First-principles data

crystal  symmetry  case  method  result  measured
BaZrGeO5  C2/c  -  DFT (r2SCAN)  electronic permittivity 3.70; ionic permittivity 16.1; refractive index 1.92; birefringence 0.080; reflectance below the gap 0.100; electronic polarisability 13.6 Å³ per formula unit  -
cadmium metavanadate  C2/m  -  DFT (r2SCAN)  electronic permittivity 4.34; ionic permittivity 7.44; refractive index 2.08; birefringence 0.208; reflectance below the gap 0.124; electronic polarisability 15.4 Å³ per formula unit  -
tetragonal barium molybdate  -  -  hybrid DFT (HSE06)  electronic permittivity 3.25; refractive index 1.80; birefringence 0.007; reflectance below the gap 0.082; electronic polarisability 10.3 Å³ per formula unit  -
Bi2Ba2O2Te3  C2/m  -  r2SCAN and r2SCAN+rVV10  electronic permittivity 10.4; ionic permittivity 26.4; refractive index 3.23; birefringence 1.426; reflectance below the gap 0.278; electronic polarisability 48.9 Å³ per formula unit  -
PZT 75/25  Cm  -  hybrid DFT (HSE06)  electronic permittivity 5.24; refractive index 2.29; birefringence 0.074; reflectance below the gap 0.154; electronic polarisability 39.8 Å³ per formula unit  -
spinel zinc chromite  -  -  DFT-PBE  electronic permittivity 6.05  -
SnS2  Fd-3m  -  DFT (r2SCAN)  electronic permittivity 6.45  SnS2 (P-3m1): electronic permittivity = 7.6 (in the basal plane)
hydrohalite (NaCl·2H2O)  -  -  hybrid DFT (HSE06)  electronic permittivity 2.17; refractive index 1.47; birefringence 0.012; reflectance below the gap 0.037; electronic polarisability 6.14 Å³ per formula unit  -
Ca6ON2F3  C2/m  -  hybrid DFT (HSE06)  electronic permittivity 4.49; refractive index 2.12; birefringence 0.317; reflectance below the gap 0.129; electronic polarisability 24.2 Å³ per formula unit  -
BaMnO3  P63mc  on the r2SCAN+U structure  r2SCAN+U with independent particles and r2SCAN+U's gap  electronic permittivity 5.31  -
YbO2H2Cl  P2_1/m  -  r2SCAN+rVV10 and HSE06  electronic permittivity 3.29; ionic permittivity 6.87; refractive index 1.81; birefringence 0.073; reflectance below the gap 0.084; electronic polarisability 7.00 Å³ per formula unit  -
Cu2ZnSiTe2Se2  Fmm2  -  DFT (r2SCAN)  electronic permittivity 9.94; ionic permittivity 2.37; refractive index 3.15; birefringence 0.117; reflectance below the gap 0.269; electronic polarisability 34.0 Å³ per formula unit  -
V2Ca2BaO8  R-3  -  DFT (r2SCAN)  electronic permittivity 3.69; ionic permittivity 9.27; refractive index 1.92; birefringence 0.016; reflectance below the gap 0.099; electronic polarisability 20.0 Å³ per formula unit  -
rhombohedral antimony triiodide  R-3  -  r2SCAN and r2SCAN+rVV10  electronic permittivity 6.79; ionic permittivity 9.94; refractive index 2.61; birefringence 0.359; reflectance below the gap 0.198; electronic polarisability 25.9 Å³ per formula unit  electronic permittivity = 4.4 (along c), refractive index = 2.78 (at 589 nm, 298 K), size of the birefringence = 0.46 (single crystal, at 700 nm, 295 K, uniaxial negative)
BaTeO3  P21/m  -  DFT (r2SCAN)  electronic permittivity 3.64; ionic permittivity 9.45; refractive index 1.91; birefringence 0.154; reflectance below the gap 0.098; electronic polarisability 10.5 Å³ per formula unit  -
MnKSb  P4/nmm  -  r2SCAN+rVV10 and HSE06  electronic permittivity 7.14; ionic permittivity 2.84; refractive index 2.67; birefringence 0.468; reflectance below the gap 0.207; electronic polarisability 13.9 Å³ per formula unit  -
Dy2CuS2O14Te2  P-1  -  r2SCAN and HSE06  electronic permittivity 3.31; ionic permittivity 5.86; refractive index 1.82; birefringence 0.116; reflectance below the gap 0.084; electronic polarisability 29.0 Å³ per formula unit  -
Zn3MgO4  Pmn2_1  -  DFT (r2SCAN)  electronic permittivity 3.78; ionic permittivity 4.14; refractive index 1.94; birefringence 0.019; reflectance below the gap 0.103; electronic polarisability 10.8 Å³ per formula unit  -
potassium hexafluoronickelate(IV)  Fm-3m  -  r2SCAN+U  electronic permittivity 2.29; ionic permittivity 2.53; refractive index 1.51; birefringence 0.000; reflectance below the gap 0.042; electronic polarisability 9.35 Å³ per formula unit  -
K2ZnSi2O6  C2221  -  hybrid DFT (HSE06)  electronic permittivity 2.48; refractive index 1.58; birefringence 0.017; reflectance below the gap 0.050; electronic polarisability 12.4 Å³ per formula unit  -
moganite-type aluminum phosphate  -  -  DFT (r2SCAN)  electronic permittivity 2.33; ionic permittivity 2.18; refractive index 1.53; birefringence 0.011; reflectance below the gap 0.043; electronic polarisability 5.65 Å³ per formula unit  AlPO4 (P3221): electronic permittivity = 2.35 (along c, optical value quoted from Weber's handbook); AlPO4 (berlinite): refractive index = 1.529 (at 589 nm, single tabulated index)
Ba3BO7P  P6_3mc  -  hybrid DFT (HSE06)  electronic permittivity 2.89; refractive index 1.70; birefringence 0.027; reflectance below the gap 0.067; electronic polarisability 17.9 Å³ per formula unit  -
nickel orthoborate kotoite  -  -  r2SCAN+U and HSE06  electronic permittivity 3.61; ionic permittivity 3.68; refractive index 1.90; birefringence 0.056; reflectance below the gap 0.096; electronic polarisability 11.1 Å³ per formula unit  -
molybdenum trifluoride  Pm-3m  -  hybrid DFT (HSE06)  electronic permittivity 2.43; refractive index 1.56; birefringence 0.000; reflectance below the gap 0.048; electronic polarisability 5.36 Å³ per formula unit  -
chalcopyrite beryllium silicon nitride  -  -  DFT (r2SCAN)  electronic permittivity 4.29; lowest optical vibration at Γ 457 cm⁻¹; highest vibration at Γ, with the longitudinal shift 1101 cm⁻¹  -
CrSbF10  P2_1/c  -  r2SCAN+U+rVV10 and HSE06  electronic permittivity 2.31; ionic permittivity 2.14; refractive index 1.52; birefringence 0.005; reflectance below the gap 0.043; electronic polarisability 11.2 Å³ per formula unit  -
CdMg3Te4  P-4m2  -  hybrid DFT (HSE06)  electronic permittivity 5.42; refractive index 2.33; birefringence 0.010; reflectance below the gap 0.159; electronic polarisability 38.3 Å³ per formula unit  -
chromium sulfide bromide  Pmmn  -  hybrid DFT (HSE06)  electronic permittivity 6.40; refractive index 2.53; birefringence 0.697; reflectance below the gap 0.188; electronic polarisability 10.2 Å³ per formula unit  -
ZrSr2GeO6  Fm-3m  -  hybrid DFT (HSE06)  electronic permittivity 3.91; refractive index 1.98; birefringence 0.000; reflectance below the gap 0.108; electronic polarisability 14.6 Å³ per formula unit  -
Ba2SiSe5  Cm  -  hybrid DFT (HSE06)  electronic permittivity 5.41; refractive index 2.33; birefringence 0.098; reflectance below the gap 0.159; electronic polarisability 34.4 Å³ per formula unit  -
ZrNb3O6  R-3  -  DFT (r2SCAN)  electronic permittivity 6.37; ionic permittivity 7.71; refractive index 2.52; birefringence 0.030; reflectance below the gap 0.187; electronic polarisability 21.5 Å³ per formula unit  -
beryllium metaphosphate  C222_1  -  hybrid DFT (HSE06)  electronic permittivity 2.27; refractive index 1.51; birefringence 0.017; reflectance below the gap 0.041; electronic polarisability 8.08 Å³ per formula unit  -